Calculated properties

MoMn₂Pt₉ in P4/mmm, #123 | r2SCAN | volume: 15 Å³ per atom
MgNbCu₂ in Fm3̄m, #225 | PET-OMat-S (machine-learned potential) | volume: 15 Å³ per atom
orthorhombic ZnGeN2 in Pna21 | r2SCAN | volume: 11 Å³ per atom [experiment: volume 11.40 Å³/atom (diffraction)]
CaY₂ThC₅ in P2/m, #10 | r2SCAN | volume: 17 Å³ per atom
B1 CsF | PBE | volume: 29 Å³ per atom [experiment: volume 27.11 Å³/atom (diffraction)]
Y₂MoN₃ in Immm, #71 | r2SCAN | volume: 14 Å³ per atom
FeCo₃Pd₃ in Imm2, #44, at 4 GPa | MACE-MPA-0 (machine-learned potential) | volume: 13 Å³ per atom
Ge4H8N2S2 in C2/c | r2SCAN+rVV10+SOC | volume: 14 Å³ per atom
ordered Cd₀.₂Hg₀.₆Zn₀.₂S in R3m, #160, at 2 GPa | r2SCAN | volume: 24 Å³ per atom
Ti₂V₂C₃ in R3m, #160 | MS0 | volume: 11 Å³ per atom
NaCaBe2(BO3)2F in Cc | r2SCAN | volume: 10 Å³ per atom [experiment: volume 10.10 Å³/atom (293 K, diffraction)]
Sr₇Nb₆O₂₀N in P1̄, #2, treated as non-magnetic | r2SCAN | volume: 13 Å³ per atom
ordered In₀.₂Ga₀.₈P₀.₈Sb₀.₂ in Cm, #8 | N12 | volume: 22 Å³ per atom
Hf₃₆AgSi₁₇C₁₈ in P6̄m2, #187, treated as non-magnetic | r2SCAN | volume: 16 Å³ per atom
Sr3Pt2Sn4 in C2/m | r2SCAN | volume: 27 Å³ per atom
MgZn5S6 in P3m1 | MACE-MPA-0 (machine-learned potential) | volume: 21 Å³ per atom
LaRh₃Ge₂ in P6/mmm, #191 | r2SCAN | volume: 18 Å³ per atom
ZnPu₂F₈ in C2/m, #12 | r2SCAN+U | volume: 15 Å³ per atom
Sc₅CuAu₄ in P4/mmm, #123 | r2SCAN | volume: 19 Å³ per atom
cubic ZrN | PBEsol | volume: 12 Å³ per atom [experiment: volume 11.99 Å³/atom (diffraction)]
CoCuSn6 in R-3 | r2SCAN | volume: 23 Å³ per atom
LaAg₂Al₂ in I4/mmm, #139, +0.75% equibiaxial strain in (110) | PET-MAD-S 1.6 (machine-learned potential) (remark: doubtful: it relaxed to a cell whose proportions differ from the given one's by over 8%) | volume: 21 Å³ per atom
Na₂SmTbSe₄ in P2/m, #10 | r2SCAN+rVV10 | volume: 26 Å³ per atom
Sr₃Ga₂N₄ in Pnna, #52 | r2SCAN | volume: 16 Å³ per atom
Hf₂ZnAl₃ in R3̄m, #166 | r2SCAN | volume: 17 Å³ per atom
VGeSi in P3₂12, #153 | r2SCAN | volume: 13 Å³ per atom
CuSnSb₂ in Cmmm, #65 | HISS | volume: 24 Å³ per atom
KFe2Al3Si2O10(OH)2 in P1 | r2SCAN+U | volume: 11 Å³ per atom
C₁₀H₆N₄O₄S₂ in P2₁/c, #14 | r2SCAN+rVV10 | volume: 11 Å³ per atom
Li3UO4 in I4/mmm | PBEsol+U | volume: 10 Å³ per atom
TiMg in P4/nmm, #129 | r2SCAN | volume: 19 Å³ per atom
C12H11Br4NO2 in P21 | r2SCAN+rVV10 | volume: 12 Å³ per atom